Q: What does DFT-r2SCAN give for gadolinium-155 Mössbauer spectra of CeGdO$_2$Te (I4mm)?
A: The isomer shift against a source in SmPd3 (Gd) is 0.54 mm/s, the quadrupole coupling (Gd) is 7.07 mm/s, the field gradient Vzz (Gd) is 16.1 ×10²¹ V/m² and the field gradient's asymmetry (Gd) is 0.04.

Task: estimate the rVV10 result for a 2D sheet of FePb$_2$C$_6$N$_6$ (P$\bar{3}$) (1 layer).
Answer: cleavage energy 0.74 J/m2

Q: What does DFT-PBEsol give for D03 Fe$_3$Ga (Fm$\bar{3}$m)?
A: The lowest optical phonon at the zone centre (negative if imaginary) is 214.1 cm⁻¹.

Task: estimate the DFT-r2SCAN result for Nb$_6$IrSn (Pm$\bar{3}$).
Answer: absorption of a small sphere in water (400 to 700 nm) 11 μm²/μm³ and absorption of a small sphere in water (700 to 1350 nm) 2.6 μm²/μm³

Q: What does r2SCAN+rVV10 with HSE06 band edges give for nitrogen at the phosphorus position in Sr$_5$P$_8$ (C2/m) (site 4i at 0.29 0 0.74, in the growth that favours it most)?
A: The formation energy with Fermi level in mid gap is 1.23 eV.

Task: estimate the DFT-r2SCAN result for Au$_6$Zn (R$\bar{3}$m).
Answer: states at the Fermi level per eV per atom of its element (Au 5d) 0.083 and states at the Fermi level per eV per atom of its element (Zn 3d) 0.005

Q: What does HSE06 + spin-orbit coupling give for electrons in hexagonal perovskite RbMgH3 (P63/mmc)?
A: The highest power factor over relaxation time (300 K) is 2.6 ×10¹⁰ W/(m K² s), the highest power factor over relaxation time (600 K) is 7.3 ×10¹⁰ W/(m K² s) and the highest power factor over relaxation time (900 K) is 13 ×10¹⁰ W/(m K² s).

Task: estimate the DFT-r2SCAN result for CoBe$_2$ (P$\bar{6}$2m).
Answer: volume 8.3 Å³/atom

Q: What does PET-OMat-S (machine-learned potential) give for Ti2RhPtZn2 (P-6m2)?
A: The bulk modulus is 151 GPa.

Q: What does r2SCAN+rVV10 give for GaTe (R3m)?
A: The mean on site force constant (Ga) is 130 N/m and the mean on site force constant (Te) is 112 N/m.

Q: What does r2SCAN+rVV10 with HSE06 band edges give for antisite chlorine on the sulfur sublattice in InSb$_2$S$_4$Cl (C2/m) (site 4i at 0.29 0 0.65, in the growth that favours it most) (remark: further charges may be stable)?
A: The formation energy with Fermi level at valence band top (charge +1) is -1.16 eV and the formation energy with Fermi level at valence band top (charge -1) is 3.14 eV.

Q: What does r2SCAN+rVV10 give for a BaZnCl$_4$(010) slab (Pbcn) (2 Cl termination above Ba)?
A: The surface energy is 0.32 J/m2.

Task: estimate the DFT-r2SCAN result for Ni$_2$PdB (Cmcm).
Answer: quadrupole coupling size (Pd) 17.8 MHz, highest NQR line (Pd) 5.15 MHz, field gradient Vzz (B) 0.47 ×10²¹ V/m², field gradient's asymmetry (B) 0.87, quadrupole coupling size (B) 0.464 MHz and highest NQR line (B) 0.259 MHz

In the lab, ZrSe2 (P-3m1) shows a smallest direct gap of 1.61 eV.
Q: What does HSEsol give for ZrSe$_2$ (R$\bar{3}$m)?
A: The calculated smallest direct gap is 1.782 eV.

Task: estimate the r2SCAN+D3(BJ) result for a 2D sheet of Ni$_3$GaTe$_2$ (P6$_3$/mmc) (2 layers).
Answer: cleavage energy 0.56 J/m2

Task: estimate the DFT-r2SCAN result for HfZr$_6$Zn$_2$ (P$\bar{1}$).
Answer: unscreened plasma energy of free electrons 2.50 eV, least unscreened plasma energy over polarisations 2.29 eV, lowest plasmon 16.20 eV, plasmonic quality −ε1/ε2 at 633 nm 0.26, sunlight absorbed by an opaque piece 36 % and daylight through a 10 nm film 21 %